crystal  space group  functional  calculated E_g(300 K) [eV]  experiment
Li3VO4  Pmn21  HSE06's gap, shifted by Allen-Heine-Cardona theory (PBEsol) and a learned potential's expansion (of a structure that only it relaxed)  4.61  optical gap 3.87 eV (single crystal, UV-visible transmission edge)